Computed values

formula; space group; theory; result; experiment
BaMn2(P2O7)2; P-1; r²SCAN+U; "AFM–PM transition temperature T_N 22 K; MFA critical temperature T_c 32 K; Weiss temperature 16 K; magnon energy bandwidth 7.2 meV; spin-wave velocity along the fastest direction 1.3 km s⁻¹; min. magnon speed 0.46 km s⁻¹"; -
NH4FeBP2O8(OH); P2_1/c; r²SCAN+U; "AFM–PM transition temperature T_N 21 K; MFA critical temperature T_c 43 K; Weiss temperature -56 K; magnon energy bandwidth 5.1 meV; spin-wave velocity along the fastest direction 2.1 km s⁻¹; min. magnon speed 0.86 km s⁻¹"; -
K3Ba2RuO6; C2/m; r2SCAN; "AFM–PM transition temperature T_N 13 K; MFA critical temperature T_c 18 K; Weiss temperature -25 K; magnon energy bandwidth 4.0 meV; spin-wave velocity along the fastest direction 2.7 km s⁻¹; min. magnon speed 0.83 km s⁻¹"; -
GdScO3; R-3c; r2SCAN; "AFM–PM transition temperature T_N 5.3 K; MFA critical temperature T_c 6.9 K; Weiss temperature -4.6 K; magnon energy bandwidth 0.55 meV; spin-wave velocity along the fastest direction 0.19 km s⁻¹; min. magnon speed 0.15 km s⁻¹"; GdScO3 (Pnma): Néel temperature 2.6 K (by magnetisation and heat capacity, on a single crystal), Curie-Weiss temperature -6 K (approximate, Curie-Weiss fit 1.2-80 K, magnetic susceptibility)
BaLa2MnSe5; I4/mcm; r²SCAN+rVV10; "AFM–PM transition temperature T_N 62 K; MFA critical temperature T_c 89 K; Weiss temperature -89 K; magnon energy bandwidth 9.2 meV; spin-wave velocity along the fastest direction 7.2 km s⁻¹; min. magnon speed 4.0 km s⁻¹"; -
AgAs2O6; C2/c; r2SCAN; "AFM–PM transition temperature T_N 31 K; MFA critical temperature T_c 98 K; Weiss temperature -85 K; magnon energy bandwidth 54 meV; spin-wave velocity along the fastest direction 18 km s⁻¹; min. magnon speed 8.1 km s⁻¹"; -
Cs4CaMn3Cl12; Im-3m; r²SCAN+U+rVV10; "AFM–PM transition temperature T_N 52 K; MFA critical temperature T_c 84 K; Weiss temperature -92 K; magnon energy bandwidth 8.7 meV; spin-wave velocity along the fastest direction 3.9 km s⁻¹"; -
SrIr3Cu2; P6/mmm; r2SCAN; "AFM–PM transition temperature T_N 250 K; MFA critical temperature T_c 329 K; Weiss temperature 235 K; magnon energy bandwidth 561 meV; spin-wave velocity along the fastest direction 61 km s⁻¹"; -
Ti3Pt2Ga; P4/mmm; r2SCAN; "AFM–PM transition temperature T_N 239 K; MFA critical temperature T_c 431 K; magnon energy bandwidth 724 meV"; -
Fe2B2O5; P-1; r²SCAN+U; "AFM–PM transition temperature T_N 31 K; MFA critical temperature T_c 43 K; magnon energy bandwidth 8.1 meV"; -
C10H8MnN6O4S2; P-1; r²SCAN+rVV10; "AFM–PM transition temperature T_N 46 K; MFA critical temperature T_c 115 K; Weiss temperature -115 K; magnon energy bandwidth 12 meV"; -